compound  symmetry  system  theory  remark  result  experiment
NbNaS6  Cc, #9  -  r2SCAN meta-GGA  -  average volume per atom 21.7 Å³ per atom  -
MoCrSc2N5  P3m1, #156  -  r2SCAN meta-GGA  -  average volume per atom 10.1 Å³ per atom  -
Cd2Pb2S3Te  Pm, #6  +4.5% axial strain in the [010] direction  DFT (PBEsol)  -  minimum optical phonon frequency ω_min at the Γ point (imaginary modes negative) 22.56 cm-1; mean clamped-ion dielectric constant 9.172; isotropically averaged refractive index n(λ → ∞) 3.029  -
W(111) [Pm-3n]/trigonal HfS2(0001) interface  -  -  r2SCAN+rVV10  this method failed a lab check: work of separation  work of separation 2.17 J/m²  -
FeLa2LiO6  R-3, #148  -  r2SCAN+U  -  Weiss temperature -51 K  -
MgCd3S2Se2  R3m  -  OFR2  doubtful: the gap is so narrow that the bands may be inverted  effective mass of electrons 0.22 m0  -
hexagonal close-packed Mo  -  -  MACE-MPA-0 (machine-learned potential)  -  average volume per atom 16.2 Å³ per atom  Mo (Im-3m): volume = 15.57 Å³/atom (diffraction)
NaCl-type ErP  -  dilute F_P defect  r2SCAN meta-GGA  -  volume change -6.4 Å³ per solute atom  -
BiAlGa  P21/m, #11  -  r2SCAN meta-GGA  -  Ga 4s PDOS per atom integrated over occupied states 1.1; centroid of the occupied Ga 4s PDOS (E_F = 0) -6.46 eV; Ga 4p PDOS per atom integrated over occupied states 2.1; centroid of the occupied Ga 4p PDOS (E_F = 0) -4.00 eV; Al 3p PDOS per atom integrated over occupied states 1.9; Bi 6s PDOS per atom integrated over occupied states 1.8  -
C12H14Cl4CuF2N2  P21/c, #14  -  r2SCAN+rVV10  -  C 2p PDOS per atom integrated over occupied states 2.8; DOS-weighted average of E − E_VBM over occupied C 2p states -5.46 eV; Cl 3p PDOS per atom integrated over occupied states 5.6; DOS-weighted average of E − E_VBM over occupied Cl 3p states -2.24 eV; F 2p PDOS per atom integrated over occupied states 5.3; DOS-weighted average of E − E_VBM over occupied F 2p states -6.44 eV  -
Mg3Ca4H14  P-62m, #189  -  r2SCAN meta-GGA  -  effective mass of electrons 1.10 m0  -
SnSb2Te4  R-3m, #166  -  r2SCAN+rVV10 shifted to the HSE06 gap  -  theoretical optical absorption onset relative to E_g 0.16 eV; photon energy at which the direct absorption coefficient reaches 10 μm⁻¹ 0.90 eV; linear absorption coefficient (direct transitions, 589 nm) 110 per μm; η_max of an ideal 0.5 μm thick solar cell (direct transitions only) 11.8 %  -
Al2C3N6  R-3c, #167  electrons in the conduction band  HSE06 + spin-orbit coupling  -  Seebeck coefficient S at room temperature and doping concentration 1e+18 cm⁻³ -486 μV/K; Seebeck coefficient S at room temperature and doping concentration 1e+19 cm⁻³ -290 μV/K; Seebeck coefficient S at room temperature and doping concentration 1e+20 cm⁻³ -118 μV/K; Seebeck coefficient S at room temperature and doping concentration 1e+21 cm⁻³ -33 μV/K  -
BiGeTe3  P-31m, #162  -  HSE06 + spin-orbit coupling  -  effective mass of electrons 0.07 m0  -
Ta3N2  P31m  -  r2SCAN meta-GGA  -  density 15.43 g/cm³; formation energy with respect to competing phases 52 meV atom⁻¹; E_coh 7.80 eV/atom; density of states at the Fermi level 0.26 per eV per atom  -
Ag3VSe2S2  Cmm2  (201) surface, ending in 3 Ag over Se  r2SCAN+rVV10  -  work function 5.95 eV  -
Ag2Au4Pd5 (010)  P-1, #2  9.6 Å thick film  HSE06 hybrid DFT  -  electronic density of states near the Fermi level (within about 0.2 eV) 0.275 states/eV per atom  -
MgMnRh2  P4/mmm  -  r2SCAN meta-GGA  -  ω_p 3.74 eV; v_F,rms 3.74 ×10⁵ m/s; ρλ 14.5 ×10⁻¹⁶ Ω m²; minimum unscreened plasma frequency 3.73 eV; max. plasma freq. 3.77 eV; product of resistivity and electron mean free path along the most favourable axis 14.3 ×10⁻¹⁶ Ω m²  -
HfSc2Rb2Te6  C2/m, #12  -  HSE06 hybrid DFT  -  theoretical band-gap energy 1.17 eV  -
ordered YMg0.2Zn0.8  P4/mmm, #123  -  r2SCAN meta-GGA  -  first-neighbor distance r(Y–Zn) 3.05 Å; first-neighbor distance r(Y–Mg) 3.34 Å  -
U2N2S  P-3m1  -  HSE03  -  largest atomic spin magnetic moment 1.938 μ_B  ordered moment = 1.3 μB (for U, 4.2 K)
GaZn3Hf2  Fmmm, #69  -  r2SCAN meta-GGA  -  principal EFG component V_zz at the Ga site 4.60 ×10²¹ V/m²; (V_xx − V_yy)/V_zz at the Ga site 0.07; Ga quadrupolar coupling magnitude 19.0 MHz; Ga NQR frequency ν_NQR (highest line) 9.51 MHz  -
In2GaNpCl6  R3  237Np Mössbauer spectrum  r2SCAN meta-GGA  -  δ_IS (Np, rel. to NpAl2) 29 mm/s  -
Ga3ScZn2O8  R-3m, #166  -  HSE06 hybrid DFT  -  lattice parameter a 5.939 Å; cell length c 14.76 Å; density 5.666 g/cm³; nearest-neighbor distance averaged over all atoms 1.992 Å  -
amorphous Zr65Ti35 oxide  -  -  r2SCAN with HSE06's shift  a learned potential made the glass  theoretical Tauc gap 4.282 eV; refractive index at 633 nm 2.263  -
Sc2Mg2Pt3  R-3m  -  r2SCAN meta-GGA  -  first-neighbor distance r(Mg–Pt) 2.67 Å; first-neighbor distance r(Sc–Pt) 2.71 Å  -
amorphous Ge39Se37As24  -  -  r2SCAN with HSE06's shift  a learned potential made the glass  refractive index at 1550 nm 3.919  -
SrCuGa3  I4mm  -  r2SCAN meta-GGA  -  Im ε_inter at ħω = 3 eV 12; Im ε_inter at ħω = 5 eV 5.3  -
SnPd4Sc  C2/m, #12  -  r2SCAN meta-GGA  metallic, and in good metals electrons carry most of the heat  bulk-to-shear modulus ratio 4.28; longitudinal sound velocity v_L 4.42 km s⁻¹; transverse elastic wave velocity v_t 1.86 km s⁻¹; mean acoustic wave velocity 2.11 km s⁻¹; Debye temperature θ_D 247 K; minimum lattice thermal conductivity 0.70 W/(m·K)  -
Al6WTi  C2/m, #12  -  DFT (PBEsol)  -  electronic density of states near the Fermi level (within about 0.2 eV) 0.236 states/eV per atom  -
NiV2P3  C2/m, #12  -  r2SCAN meta-GGA  -  theoretical band-gap energy 0.00 eV  -
In9MgY2  P4/mmm, #123  -  r2SCAN meta-GGA  metallic, and in good metals electrons carry most of the heat  bulk-to-shear modulus ratio 3.92; longitudinal sound velocity v_L 3.25 km s⁻¹; transverse elastic wave velocity v_t 1.42 km s⁻¹; mean acoustic wave velocity 1.60 km s⁻¹; Debye temperature θ_D 164 K; minimum lattice thermal conductivity 0.40 W/(m·K)  -